{"compound": "Ti₄N", "space_group": "Pm3̄m", "method": "PBEsol+DMFT", "electronic heat capacity coefficient γ [mJ/(mol K²)]": 15.090}
{"compound": "Ag₉In₄:Ni (7 Ni_Ag per 36 Ag sites)", "method": "r2SCAN", "remark": "it fails the test of stability", "volume change on forming from the elements [%]": -7.32, "heat of formation [eV/atom]": -0.0378, "energy above competing phases [eV/atom]": 0.057}
{"compound": "CaRhZn₂Ga", "space_group": "Imm2", "method": "r2SCAN", "energy above hull [meV/atom]": 87, "cohesive energy [eV/atom]": 3.10, "states at Fermi level [per eV per atom]": 0.49, "unenhanced Sommerfeld coefficient [mJ/(mol K²)]": 5.80, "density [g/cm³]": 6.37}
{"compound": "WRu₃", "space_group": "P6₃/mmc", "method": "PBEsol+DMFT", "electronic heat capacity coefficient γ [mJ/(mol K²)]": 11.156}
{"compound": "HoNi₅Si₃", "space_group": "Pnma", "method": "r2SCAN", "energy above hull [meV/atom]": 0.0, "states at Fermi level [per eV per atom]": 0.43, "unenhanced Sommerfeld coefficient [mJ/(mol K²)]": 9.18, "density [g/cm³]": 7.89}
{"compound": "V₂Mo₂C₃", "space_group": "C2/m", "method": "r2SCAN", "energy above hull [meV/atom]": 63, "cohesive energy [eV/atom]": 6.56, "states at Fermi level [per eV per atom]": 0.50, "unenhanced Sommerfeld coefficient [mJ/(mol K²)]": 8.19, "density [g/cm³]": 7.40}
{"compound": "La₂Ni₂I", "space_group": "P6̄m2", "method": "r2SCAN+rVV10", "energy above hull [meV/atom]": 0.0, "cohesive energy [eV/atom]": 4.71, "states at Fermi level [per eV per atom]": 0.87, "unenhanced Sommerfeld coefficient [mJ/(mol K²)]": 10.25, "density [g/cm³]": 6.77, "formation energy with spin-orbit coupling [eV/atom]": -0.765}
{"compound": "LaIn₃Te₄", "space_group": "R3̄m", "method": "r2SCAN+rVV10", "energy above hull [meV/atom]": 118, "cohesive energy [eV/atom]": 3.54, "states at Fermi level [per eV per atom]": 0.20, "unenhanced Sommerfeld coefficient [mJ/(mol K²)]": 3.76, "density [g/cm³]": 6.25, "formation energy with spin-orbit coupling [eV/atom]": -0.760}
{"compound": "Er₅Mg₂₄", "space_group": "I4̄3m", "method": "r2SCAN", "energy above hull [meV/atom]": 0.0, "states at Fermi level [per eV per atom]": 0.60, "unenhanced Sommerfeld coefficient [mJ/(mol K²)]": 41.2, "density [g/cm³]": 3.37}
{"compound": "trirutile Fe₂TeO₆", "method": "r2SCAN+U", "isochoric heat capacity (50 K) [J/(mol K)]": 14.4, "isochoric heat capacity (100 K) [J/(mol K)]": 55.8, "isochoric heat capacity (200 K) [J/(mol K)]": 126.0, "isochoric heat capacity (298 K) [J/(mol K)]": 164.7, "isochoric heat capacity (600 K) [J/(mol K)]": 206.1, "isochoric heat capacity (1000 K) [J/(mol K)]": 217.8}
{"compound": "Mg₄ScNb₃N₈", "space_group": "R3̄m", "method": "r2SCAN", "energy above hull [meV/atom]": 57, "cohesive energy [eV/atom]": 5.62, "states at Fermi level [per eV per atom]": 0.23, "unenhanced Sommerfeld coefficient [mJ/(mol K²)]": 8.6, "density [g/cm³]": 5.25}
{"compound": "LaCuGa3", "space_group": "I4mm", "method": "r2SCAN", "superconducting gap [meV]": 0.039, "London penetration depth [nm]": 49, "coherence length [nm]": 2800, "Sommerfeld coefficient with phonon enhancement [mJ/(K² mol of formula units)]": 5.2, "states of both spins at Fermi level [per eV per atom]": 0.31, "plasma energy [eV]": 4.7, "experiment": "Sommerfeld coefficient = 4.2 mJ/(mol K²) (from 2 to 7 K, from the heat capacity, on a polycrystal)"}
{"compound": "K2NiF4-type Rb₂MnF₄", "method": "r2SCAN+U", "vibrational entropy (50 K) [J/(mol K)]": 28.7, "vibrational entropy (100 K) [J/(mol K)]": 85.4, "vibrational entropy (200 K) [J/(mol K)]": 175.7, "vibrational entropy (298 K) [J/(mol K)]": 238.0, "vibrational entropy (600 K) [J/(mol K)]": 354.9, "vibrational entropy (1000 K) [J/(mol K)]": 443.1}
{"compound": "TbAl3(BO3)4", "space_group": "R32", "method": "r2SCAN", "vibrational entropy (50 K) [J/(mol K)]": 10, "vibrational entropy (100 K) [J/(mol K)]": 42, "vibrational entropy (200 K) [J/(mol K)]": 138, "vibrational entropy (298 K) [J/(mol K)]": 236, "vibrational entropy (600 K) [J/(mol K)]": 486, "vibrational entropy (1000 K) [J/(mol K)]": 710}
{"compound": "RaAc2O4", "space_group": "Fd-3m", "method": "r2SCAN, quasi-harmonic to first order, at constant pressure, with the electrons' part, if any", "heat capacity at constant pressure at 300 K by r2SCAN [J/(mol K)]": 158.2}
{"compound": "Ti₃Ta", "space_group": "Pmm2", "method": "r2SCAN", "energy above hull [meV/atom]": 80, "cohesive energy [eV/atom]": 5.42, "states at Fermi level [per eV per atom]": 1.15, "unenhanced Sommerfeld coefficient [mJ/(mol K²)]": 10.80, "density [g/cm³]": 7.67, "formation energy with spin-orbit coupling [eV/atom]": 0.076}
{"compound": "PtO₂(O₂)", "space_group": "C2/m", "method": "r2SCAN+rVV10", "isochoric heat capacity (50 K) [J/(mol K)]": 32.0, "isochoric heat capacity (100 K) [J/(mol K)]": 53.0, "isochoric heat capacity (200 K) [J/(mol K)]": 77.0, "isochoric heat capacity (298 K) [J/(mol K)]": 93.0, "isochoric heat capacity (600 K) [J/(mol K)]": 112.0, "isochoric heat capacity (1000 K) [J/(mol K)]": 119.0}
{"compound": "BaMnGa₂Ge", "space_group": "P4/mmm", "system": "under biaxial strain of +2.4% in the (100) plane, other dimensions fixed", "method": "PBEsol+DMFT", "electronic heat capacity coefficient γ [mJ/(mol K²)]": 8.785}
{"compound": "Ta₃W₃Mo₂", "space_group": "Immm", "method": "r2SCAN", "energy above hull [meV/atom]": 37, "cohesive energy [eV/atom]": 7.50, "states at Fermi level [per eV per atom]": 0.45, "unenhanced Sommerfeld coefficient [mJ/(mol K²)]": 8.56, "density [g/cm³]": 16.19, "formation energy with spin-orbit coupling [eV/atom]": -0.122}
{"compound": "La2Cu4InGa3", "space_group": "P-4m2", "method": "r2SCAN", "energy above hull [meV/atom]": 21, "cohesive energy [eV/atom]": 3.89, "states at Fermi level [per eV per atom]": 0.56, "unenhanced Sommerfeld coefficient [mJ/(mol K²)]": 13.2, "density [g/cm³]": 7.44}
{"compound": "AgPd₄Sn", "space_group": "F4̄3m", "system": "at the lattice parameters of AgCu₄Sn", "method": "PBEsol+DMFT", "electronic heat capacity coefficient γ [mJ/(mol K²)]": 6.816}
{"compound": "rhombohedral LaOF", "space_group": "R-3m", "method": "r2SCAN", "vibrational entropy (50 K) [J/(mol K)]": 4.5, "vibrational entropy (100 K) [J/(mol K)]": 19.2, "vibrational entropy (200 K) [J/(mol K)]": 50.4, "vibrational entropy (298 K) [J/(mol K)]": 74.7, "vibrational entropy (600 K) [J/(mol K)]": 123.0, "vibrational entropy (1000 K) [J/(mol K)]": 160.5}
{"compound": "W2V2CN3", "space_group": "Pm", "method": "PBEsol+DMFT", "electronic heat capacity coefficient γ [mJ/(mol K²)]": 10.616}
{"compound": "Co₂B", "space_group": "I4/mcm", "system": "double counting: fixed, kelvin: 600", "method": "PBEsol+DMFT at 600 K with a fixed double counting, paramagnetic", "paramagnet's gap by DMFT [eV]": 0.0, "mass enhancement by DMFT": 1.80, "electronic heat capacity coefficient γ by DMFT, per formula unit [mJ/(mol K²)]": 33.6, "paramagnet's largest lasting local moment along one axis by DMFT [μB]": 0.50, "largest instantaneous local moment along one axis by DMFT [μB]": 1.49, "experiment": "Co2B (I4/mcm): band gap = 0 eV (a metal, no gap), Sommerfeld coefficient = 13.401 mJ/(mol K²)"}